* ε-FeSi: PET-OMAD-S (machine-learned potential) K_0 213 GPa [experiment: bulk modulus = 172 GPa (B20, powder, X-ray diffraction in multianvil apparatus)]